First-principles data

- Fm-3m BaSe(100) on Fm-3m SrTe(100): r2SCAN+rVV10 with HSE06 band edges valence band offset E_v(BaSe) − E_v(SrTe) -0.869 eV, conduction band offset E_c(BaSe) − E_c(SrTe) -0.400 eV
- tungsten chromium oxide WCrO6 (P4/nmm, #129), external pressure of 15 GPa: r2SCAN mean atomic volume 12 Å³ per atom
- NiCo3O8 (Cmc21): r2SCAN+U magnetic moment per atom 0.0 μB per atom
- Sn2BO3Br (P321, #150): optB88-vdW hole conductivity effective mass (directional harmonic mean) 1.145 m0
- Zr-Cr-Mn-Fe compound Zr2CrMnFe2 (Cmcm, #63): PET-OMat-S (machine-learned potential) G_Hill 46.01 GPa, polycrystalline Young's modulus (Hill) 121.0 GPa, polycrystalline Poisson's ratio ν (Hill average) 0.315, longitudinal acoustic velocity (polycrystalline average) 4.718 km/s, transverse acoustic velocity v_T in polycrystalline form 2.454 km/s, Debye temperature from elastic constants 335.1 K
- Zn(0001) bonded to WC-terminated W2C(110) (ζ-Fe2N structure): r2SCAN+rVV10 work of separation 2.66 J m-2, work of adhesion W_ad (at most 2γ_metal) 1.15 J m-2, Young contact angle θ_Y 0 °, interlayer distance at the interface 1.68 Å
- copper scandium gallium oxide Cu2ScGaO4 (P-3m1, #164), Cu monovacancy, defect formation energy minimized over growth conditions: r2SCAN with HSE06 band edges formation energy for E_F in the middle of the band gap 0.72 eV
- Na3Li(CN2)2 (R-3, #148): r2SCAN mean atomic volume 14 Å³ per atom
- gadolinium titanium oxide Gd2Ti4O11 (C2/c, #15), (10-1) facet, terminated by O over O and Gd, from the bulk band edges: r2SCAN surface electron affinity 3.9 eV
- sodium strontium protactinium selenide Na2Sr3PaSe6 (C2/m, #12): r2SCAN+rVV10 shifted to the HSE06 gap theoretical offset of the absorption onset above the band gap 1.06 eV, direct absorption edge (α = 10 μm⁻¹) 4.29 eV, direct optical absorption coefficient α at λ = 589 nm 0.00 per μm, ideal solar cell efficiency for a 0.5 μm thick absorber with direct absorption only 6.9 %
- P213 CoSi(110) on Fm-3m SrO(100): r2SCAN+rVV10 (remark: this method failed a lab check: work of separation) work of separation 1.08 J m-2
- zinc-blende SiGe (F-43m, #216), pair made of substitutional As on the Si site and a Si monovacancy, ordered alloy structure: HSE06 (remark: As_Si–v_Si(-3) can rearrange into a lower defect) E_bind (energy cost of separating the pair) for Fermi energy at the conduction band edge 1.15 eV
- V-Pd-Al compound V6PdAl (Pm-3, #200): r2SCAN L* (CIELAB colour) 83, a* 1, b* value 3, colour coordinate C* (CIELAB) 3
- Si, pair made of Ga at a substitutional site and C in an interstitial position: HSE06 (remark: the host may rearrange around Ga_Si–C_i(+1)) M_tot (q = +1) 0 μ_B
- I4/mcm Hf2Si(001) on Pnma PbBr2(100): r2SCAN+rVV10 (remark: this method failed a lab check: work of separation) work of separation 1.69 J m-2
- Ta6O13(TeO3)2 (P6_3/m, #176), substitutional W on the Ta site: DD-RSH-CAM E(+/0) - E_VBM 3.30 eV, E_CBM - E(+/0) 1.98 eV, E(0/-) - E_VBM 4.11 eV, E_CBM - E(0/-) 1.17 eV
- YbP (Fm-3m): r2SCAN mean atomic volume 22 Å³ per atom; vs expt.: volume = 21.39 Å³/atom (diffraction)
- BaRuZn2Ga (P4/mmm): r2SCAN elastic shear modulus 32.6 GPa, Young's modulus E 85.3 GPa, Poisson's ratio σ 0.31, D_calc 6.34 g/cm^3, bulk modulus 73.5 GPa, A_U 4.3
- Pd-Au-Bi compound Pd4Au2Bi3 (C2/m, #12): r2SCAN distance between the nearest palladium and bismuth atoms 2.75 Å, distance between the nearest palladium and gold atoms 2.78 Å
- corundum-type V2O3, ε_biax = -3.6% in the (10-10) plane: PBEsol (remark: doubtful) E(ε) − E(0) 29.17 meV per atom, mean in-plane stress σ_∥ (positive = tensile) -12.73 GPa
- lithium neptunium titanium oxide LiNpTi2O8 (C2/m, #12): r2SCAN shifted to the HSE06 gap theoretical offset of the absorption onset above the band gap 0.16 eV, direct absorption edge (α = 10 μm⁻¹) 3.56 eV, direct optical absorption coefficient α at λ = 589 nm 0.00 per μm, ideal solar cell efficiency for a 0.5 μm thick absorber with direct absorption only 7.8 %
- hexagonal La2O3 (P-3m1, #164), pair made of substitutional F on the O site and substitutional Sr on the La site: r2SCAN minimum energy found with respect to the nearest pair for charge 0 and defect–defect distance 4.79 Å 0.10 eV, minimum energy found with respect to the nearest pair for charge 0 and defect–defect distance 5.15 Å 0.07 eV
- ordered inverse spinel MgGa2O4 (P4_122, #91), antisite Ga on the Mg sublattice: HSE06 (remark: further charges may be stable) E(+/0) - E_VBM 4.71 eV, E_CBM - E(+/0) 0.04 eV
- Co-Ga-Sn compound Co2Ga2Sn (P-3m1, #164): r2SCAN normalized volume derivative of the magnetic moment, (V/M)(dM/dV) 8.90, bulk modulus 122 GPa